crystal	symmetry	lab value	functional	result
4H-NbSe2	P-6m2	density 6.28 g/cm³ (layered hexagonal); NbSe2 (P63/mmc): Sommerfeld coefficient 19.08 mJ/(mol K²) (from 0.6 to 10 K, by relaxation calorimetry, on a single crystal)	r²SCAN+rVV10	energy above hull (E_hull) 24 meV per atom; cohesive energy per atom 5.04 eV per atom; N(EF) 0.58 per eV per atom; bare Sommerfeld coefficient 4.11 mJ/(mol K²); mass per unit volume 6.24 g/cm^3
S4 Se3 Y8	C2/m	-	r²SCAN	energy above hull (E_hull) 27 meV per atom; cohesive energy per atom 5.49 eV per atom; N(EF) 0.41 per eV per atom; bare Sommerfeld coefficient 14.7 mJ/(mol K²); mass per unit volume 5.07 g/cm^3
Ag3 Ga4 In1 La2	P-4m2	-	r²SCAN	energy above hull (E_hull) 42 meV per atom; cohesive energy per atom 3.50 eV per atom; N(EF) 0.38 per eV per atom; bare Sommerfeld coefficient 8.9 mJ/(mol K²); mass per unit volume 7.64 g/cm^3
Cu1 P1 Zn1	C2	-	r²SCAN	energy above hull (E_hull) 70 meV per atom; cohesive energy per atom 3.06 eV per atom; N(EF) 0.015 per eV per atom; bare Sommerfeld coefficient 0.12 mJ/(mol K²); mass per unit volume 5.70 g/cm^3
Ga1 Mg2 Zn6	P-3m1	-	r²SCAN	energy above hull (E_hull) 55 meV per atom; cohesive energy per atom 1.74 eV per atom; N(EF) 0.21 per eV per atom; bare Sommerfeld coefficient 4.41 mJ/(mol K²); mass per unit volume 5.77 g/cm^3
Cu1 Zn2	Pnma	Cu1 Zn2 (danbaite, cubic): density 7.36 g/cm³ (calculated from cell, X-ray)	r²SCAN	energy above hull (E_hull) 23 meV per atom; cohesive energy per atom 2.37 eV per atom; N(EF) 0.22 per eV per atom; bare Sommerfeld coefficient 1.59 mJ/(mol K²); mass per unit volume 8.34 g/cm^3
Nb5 Ta1 Ti2	I4/mmm	-	r²SCAN	energy above hull (E_hull) 45 meV per atom; cohesive energy per atom 6.14 eV per atom; N(EF) 1.33 per eV per atom; bare Sommerfeld coefficient 25.04 mJ/(mol K²); mass per unit volume 8.64 g/cm^3; formation energy E_f calculated with spin–orbit coupling (SOC) 0.041 eV per atom
Al7 Pd2 Zr3	R-3m	-	r²SCAN	energy above hull (E_hull) 16 meV per atom; cohesive energy per atom 4.93 eV per atom; N(EF) 0.27 per eV per atom; bare Sommerfeld coefficient 7.7 mJ/(mol K²); mass per unit volume 5.53 g/cm^3
Pd5 Sn7	C2	-	r²SCAN	energy above hull (E_hull) 43 meV per atom; cohesive energy per atom 3.99 eV per atom; N(EF) 0.33 per eV per atom; bare Sommerfeld coefficient 9.4 mJ/(mol K²); mass per unit volume 8.83 g/cm^3; formation energy E_f calculated with spin–orbit coupling (SOC) -0.371 eV per atom
Sr2AlGe	P21/m	-	r²SCAN	energy above hull (E_hull) 46 meV per atom; cohesive energy per atom 3.28 eV per atom; N(EF) 0.53 per eV per atom; bare Sommerfeld coefficient 5.04 mJ/(mol K²); mass per unit volume 3.69 g/cm^3
Cu3 Ge4 La2 Mg1	P-4m2	-	r²SCAN	energy above hull (E_hull) 32 meV per atom; cohesive energy per atom 4.26 eV per atom; N(EF) 0.30 per eV per atom; bare Sommerfeld coefficient 7.0 mJ/(mol K²); mass per unit volume 6.82 g/cm^3
Pd1 Zn1 Zr4	I422	-	r²SCAN	energy above hull (E_hull) 25 meV per atom; cohesive energy per atom 5.06 eV per atom; N(EF) 0.97 per eV per atom; bare Sommerfeld coefficient 13.68 mJ/(mol K²); mass per unit volume 7.40 g/cm^3